crystal; symmetry; case; theory; computed band gap [eV]; measured
TlPO₃ (thallium metaphosphate); P4̄2₁c, tetragonal; -; HSE06; 4.52; -
AgGeO₃; Pmma, orthorhombic; -; HSE06; 2.16; -
Sn₂InPd₃; Cmmm, orthorhombic; -; optB88-vdW; 0.00; -
Au₃Mg; I4/mmm, tetragonal; constrained to the TiAu₃ lattice; PBEsol; 0.00; -
L12 Rh₃Zr; -; biaxial ε∥ = +2.4%, (111) plane; HSE06; 0.00; -
Cd4SeTeS2; Amm2; -0.8% biaxial strain in the (100) plane; PBEsol; 0.36; -
Ag₂RbPSeS₃; Cm, monoclinic; -; HSE06; 2.04; -
Re₂Sc₅O₁₂; C2/m, monoclinic; -; r2SCAN; 0.15; -
Sn(OH)Br; C2/m; -; an optimally tuned hybrid with spin-orbit coupling; 3.47; -
hexagonal lithium peroxide; P6₃/mmc, hexagonal; -; an optimally tuned hybrid; 6.94; optical gap 3.0 eV (powder, 295 K, UV/Vis diffuse reflectance)
Zn₂Ni₃Si; Cmmm, orthorhombic; -; HSE06; 0.00; -
ferroelectric orthorhombic zirconia; -; -; LDA; 3.78; ZrO2 (P21/c): band gap 5.5 eV
NaN3; R-3m; -; HSE12s; 5.58; -
WTa₂HfC₃; R3m, rhombohedral; -; r2SCAN; 0.00; -
NbTaMg₄N₆; Cm, monoclinic; biaxial ε∥ = +0.8%, (100) plane; HSE06; 3.85; -
Ga₃InSbAs₃; P1, triclinic; -; vdW-DF-cx; 0.00; -